Simulation summary

Q: What does r2SCAN shifted to the HSE06 gap give for Mg2SbO2(AsO4) in Cmcm?
A: The direct absorption edge (α = 1 μm⁻¹) is 5.03 eV, the calculated absorption onset relative to the band gap is 0.64 eV, the direct absorption edge (α = 10 μm⁻¹) is 5.63 eV, the α at 589 nm (direct transitions only) is 0.00 per μm and the η_max of an ideal 0.5 μm thick solar cell (direct transitions only) is 0.0 %.

Task: estimate the r2SCAN result for Ca2Ni3Ge in P63/mmc.
Answer: hyperbolic window width 0.00 eV and interband ε_2 averaged over 800–2500 nm 36

Q: What does r2SCAN+rVV10 give for Ca4AsNTe in Cmcm?
A: The formation energy per atom is -1.49 eV per atom.

Q: What does r2SCAN+rVV10 give for a monoclinic HfTe3(001)/tetragonal WO3(001) junction (remark: this method failed a lab check: work of separation)?
A: The work of separation (WoS) is 0.32 J m-2.

Task: estimate the r2SCAN result for electron self-trapping in normal spinel TiMg2O4.
Answer: trapping energy E_trap 1.04 eV, level position below the CBM 2.15 eV, lattice distortion energy 1.11 eV and hopping barrier 0.40 eV

Task: estimate the MACE-MPA-0 (machine-learned potential) result for AgSbS2 in P4mm.
Answer: average volume per atom 23.4 A^3/atom
In the lab, AgSbS2 (C2/c) shows a volume of 23.17 Å³/atom (diffraction).

Task: estimate the r2SCAN+rVV10 with HSE06 band edges result for rock-salt KH(100) grown on tetragonal SnO2(100), lattice match 3.
Answer: valence band discontinuity ΔE_v (positive if higher in KH) 2.75 eV and conduction band discontinuity ΔE_c (positive if higher in KH) 4.40 eV

Q: What does r2SCAN give for SrPH in P2_1/m?
A: The energy above the convex hull is 0.0 meV atom⁻¹, the cohesive energy E_c is 3.41 eV per atom and the mass density is 3.16 g/cm^3.

Q: What does PBEsol give for PbSnTh2S6 in P-1 (2 + 2 superlattice)?
A: The formation energy per atom is -1.40 eV per atom.

Q: What does r2SCAN give for FeHfGe in P-62m?
A: The minimum anti-site pair energy is 2.03 eV.

Task: estimate the r2SCAN result for Ga3Fe2Y in Cmcm.
Answer: minimum iron–gallium bond distance d_min 2.42 Å and minimum yttrium–gallium bond distance d_min 3.09 Å

Task: estimate the r2SCAN with HSE06 band edges result for Mg_La in stillwellite-type LaSiBO5 in P3_1 (in the growth that favours it most) (remark: further charges may be stable).
Answer: formation energy (E_F = E_g/2) 0.89 eV

Task: estimate the HSE06 with spin–orbit coupling result for conduction-band electrons in Ti2Sc2O7 in C2/m.
Answer: highest power factor normalised by the relaxation time at 300 K 15 ×10¹⁰ W/(m K² s), highest power factor normalised by the relaxation time at 600 K 22 ×10¹⁰ W/(m K² s) and highest power factor normalised by the relaxation time at 900 K 23 ×10¹⁰ W/(m K² s)

Q: What does r2SCAN+rVV10 give for Al(111) deposited on RuO2(110) (remark: this method failed its lab check)?
A: The interfacial cleavage energy is 3.30 J m-2, the min(W_sep, 2γ_metal) is 2.06 J m-2 and the contact angle θ is 0 °.

Task: estimate the r2SCAN+rVV10 result for a cubic ZrO2(111) (distorted by relaxation)/β-Mo2N(001) junction (remark: it rests on a soft mode; this method missed its lab check).
Answer: film's through-thickness static dielectric constant κ 39.1

Q: What does r2SCAN give for Cr4K2O13 in Pc?
A: The single-crystal elastic constant C46 is -1.4 GPa.

Task: estimate the r2SCAN result for GaCoV2 in P4/mmm.
Answer: V 3d orbital occupancy per atom 4.0, mean energy of the filled vanadium 3d states measured from the Fermi level -1.68 eV, Co 3d orbital occupancy per atom 7.7, mean energy of the filled cobalt 3d states measured from the Fermi level -2.54 eV, Ga 4s orbital occupancy per atom 1.2 and mean energy of the filled gallium 4s states measured from the Fermi level -7.45 eV

Task: estimate the DD-RSH-CAM result for CaSr3S4 in Pm-3m.
Answer: calculated band gap E_g 4.23 eV

Q: What does EAM (force field) give for Ti3Co2Cu3 in P-62m?
A: The lowest Γ-point phonon frequency excluding acoustic modes (imaginary reported as negative) is 53.37 cm-1.

Task: estimate the r2SCAN result for Al7AuCa2 in P-4m2.
Answer: DOS at E_F 0.20 per eV per atom

Task: estimate the r2SCAN result for AuPd4La2As3 in P-4m2.
Answer: interband ε_2 averaged over 800–2500 nm 27

Q: What does r2SCAN give for GaNbO4 in P1 (P1 order with 65% unlike pairs)?
A: The formation energy per atom is -2.55 eV per atom.

Q: What does r2SCAN+rVV10 and r2SCAN give for Cd2HgTe2Se in Cmc2_1?
A: The average ion-clamped dielectric constant is 8.49.

Task: estimate the r2SCAN+rVV10 result for In2TeSe4 in I4/m (at 600 K).
Answer: median MFP of heat-carrying phonons 24 nm, median group velocity v_g of the heat carriers 1.6 km s⁻¹ and median relaxation time of heat-carrying phonons 14 ps